Calculated properties

When Ca2Pd2GaSn3 (Cm, No. 8) (at 0.5 gigapascals) is calculated with r2SCAN meta-GGA, the unit-cell parameter a is 10.83 Å, the lattice parameter b is 4.454 Å, the c-axis lattice parameter is 7.252 Å, the D_calc is 6.824 g/cc, the mean nearest-neighbor separation is 2.791 Å and the mean distance d_avg of the 9 nearest atoms from the Pd site is 2.897 Å.
When Li2AuBi (Cmcm, No. 63) is calculated with DFT (PBEsol), the formation enthalpy is -0.4 eV atom⁻¹.
When Mg5NiAg2 (Pbam, No. 55) is calculated with r2SCAN meta-GGA, the Ni 3d partial density of states at the Fermi level per eV per Ni atom is 0.62 and the Ag 4d partial density of states at the Fermi level per eV per Ag atom is 0.026.
We ran r2SCAN meta-GGA on YbCoGa5 (P4/mmm, No. 123) and found that its Re(ε) at 633 nm is 8.0 and its ε″(633 nm) is 25.
When V2MnOs2 (I4mm, No. 107) is calculated with HSE06 hybrid DFT, the theoretical band-gap energy is 0.0 eV.
We ran r2SCAN meta-GGA on Mg6Bi2PN (Fm-3m, No. 225) and found that its electric field gradient Vzz at N is 0.00 ×10²¹ V/m².
When a Te monovacancy in AgCdAlTe3 (Cm, No. 8) (2a (0.5, 0, 0.26), allowed μi giving the lowest defect ΔHf) is calculated with r2SCAN+rVV10 with HSE06 band edges, the formation energy for EF in the middle of the band gap is 1.97 eV.
When C8H17N5O2 (P-1, No. 2) is calculated with r2SCAN+rVV10, the nitrogen 2p occupation number per atom is 3.9 and the barycentre of the filled part of the N 2p band referenced to the valence band edge Ev is -4.07 eV.
We ran HSEsol on BaInZn2Ge (Imm2, No. 44) and found that its density of states within about 0.2 eV of the Fermi energy is 0.197 states/eV per atom.
When TaCo2Ni (I-4m2, No. 119) is calculated with r2SCAN meta-GGA, the formation enthalpy is -0.2 eV atom⁻¹.
When TbAu2Si2 (I4/mmm, No. 139) is calculated with r2SCAN meta-GGA, the avg. Bader charge (Tb) is 1.68 e, the avg. Bader charge (Au) is -0.94 e and the avg. Bader charge (Si) is 0.10 e.
When titanite-type CaGe2O5 (C2/c, No. 15) (+2% equibiaxial strain in (001), other strain components zero) is calculated with r2SCAN meta-GGA, the strain energy is 9.280 meV/atom and the average in-plane normal stress (+ tensile, − compressive) is 6.236 GPa.
When GaCrTeO6 (P4_2nm, No. 102) is calculated with r2SCAN+U, the modulus of rigidity is 117 GPa, the E is 297 GPa, the Poisson ratio (ν) is 0.27, the D_calc is 6.12 g/cc, the incompressibility K is 216 GPa and the universal elastic anisotropy index is 1.2.
When Cl on O's site in Li2HfO3 (C2/c) (site 8f at 0.23 0.42 0.51, in the growth that favours it most) is calculated with r2SCAN with HSE06 band edges, the formation energy E_f of the defect with charge +1 for a Fermi level at the top of the valence band is -2.72 eV, the formation energy E_f of the defect with charge 0 for a Fermi level at the top of the valence band is 2.80 eV, the formation energy E_f of the defect with charge -1 for a Fermi level at the top of the valence band is 8.77 eV and the formation energy E_f of the defect with charge -2 for a Fermi level at the top of the valence band is 14.85 eV.
We ran r2SCAN meta-GGA on CoIrGe (Pnma, No. 62) and found that its local magnetic moment on Co is 1.60 Bohr magnetons and its local magnetic moment on Ir is 0.08 Bohr magnetons.
When SrPdGa2Ge (Imm2, No. 44) is calculated with r2SCAN meta-GGA, the volume is 20 A^3/atom.
We ran r2SCAN meta-GGA on a (011)-oriented surface of Sr3CaFe4O12 (Amm2, No. 38) (terminated by a half-occupied layer of O over SrCaFe2O2, 4 O and Sr2Fe2O and, on the other side, terminated by a half-occupied layer of O over O) and found that its surface energy averaged over both terminations is 1.09 J m⁻² and its tensile surface stress averaged over both faces and all in-plane directions is 0.8 N/m.
When ZrNi15Zn4 (P4/mmm, No. 123) is calculated with r2SCAN meta-GGA, the theoretical band-gap energy is 0.0 eV.
When ZrNbSnC (P-3m1, No. 164) is calculated with r2SCAN meta-GGA (remark: metallic, and in good metals electrons carry most of the heat), the carrier thermal conductivity at 300 K according to the Wiedemann–Franz law is 31 W/m-K, the B/G is 1.71, the longitudinal wave speed cL is 5.79 km s⁻¹, the shear sound velocity is 3.32 km s⁻¹, the average sound speed v_avg is 3.69 km s⁻¹, the characteristic Debye temperature Θ is 428 K and the minimum lattice thermal conductivity κ_min is 1.0 W/m-K.
When Na3La2YSe6 (C2/m, No. 12) is calculated with r2SCAN+rVV10 shifted to the HSE06 gap, the direct absorption onset at α = 1 μm⁻¹ is 3.36 eV, the theoretical absorption edge offset above Eg is 0.60 eV, the direct absorption onset at α = 10 μm⁻¹ is 3.45 eV, the 589 nm absorption coefficient due to k-conserving transitions is 0.00 per μm and the ideal solar cell efficiency for a 0.5 μm thick absorber with direct absorption only is 1.8 %.
When HfZrCdAg (P4mm, No. 99) is calculated with DFT (PBEsol), the formation enthalpy is -0.1 eV atom⁻¹.
When CaYCuO3 (P2_1/c, No. 14) is calculated with r2SCAN meta-GGA, the volume is 15 A^3/atom.
When a (010)-oriented surface of Tb5SnTe5 (C2/m, No. 12) is calculated with r2SCAN+rVV10, the work function φ is 3.7 eV.
We ran DFT (PBEsol) on Fr2MoOI5 (I4mm, No. 107) (remark: not the ground state) and found that its maximum local spin moment is 0.416 Bohr magnetons.
Experiment gives HfV2 (Fd-3m) a volume of 16.97 Å³/atom (diffraction). We ran DFT (PBEsol) on HfV2 (I4/mmm) and found that its volume is 16 A^3/atom.
We ran r2SCAN+rVV10 on C9H13FN6O3 (P-1) and found that its incompressibility is 18 GPa.
We ran r2SCAN+rVV10 on Ag7Sb35Se58 glass (remark: a learned potential made the glass) and found that its material density is 5.47 g/cc.
We ran r2SCAN meta-GGA on Ca6SnGe2 (Immm, No. 71) and found that its shortest Ge–Ge distance is 2.58 Å, its NN Ca–Ge separation is 2.97 Å and its NN Ca–Sn separation is 3.28 Å.
We ran DFT (PBEsol) on 2H-GaAs (+3% equibiaxial strain in (11-20), other strain components zero) and found that its strain energy is 20.35 meV/atom and its average in-plane normal stress (+ tensile, − compressive) is 4.406 GPa.
When a (20-1)-oriented surface of Hf2Zr2C3 (C2/m, No. 12) (terminated by Zr over C) is calculated with r2SCAN meta-GGA, the γ_surf is 2.6 J m⁻².
When MgCu4Si2 (R-3m, No. 166) is calculated with r2SCAN meta-GGA, the Drude plasma energy ħΩ_p is 6.93 eV, the root mean square (RMS) electron velocity on the Fermi surface is 9.07 ×10⁵ m/s, the ρλ is 9.69 ×10⁻¹⁶ Ω m², the smallest intraband plasma frequency is 6.39 eV, the max. plasma freq. is 7.18 eV and the ρλ along the most favorable axis is 9.28 ×10⁻¹⁶ Ω m².
We ran r2SCAN meta-GGA on Mg5Se4S (Immm) and found that its linear pressure coefficient of Eg is 26.3 meV/GPa, its theoretical ∂Eg/∂(ln V) is -1.80 eV, its theoretical derivative of the smallest direct gap with respect to ln V is -1.83 eV and its incompressibility K is 68.5 GPa.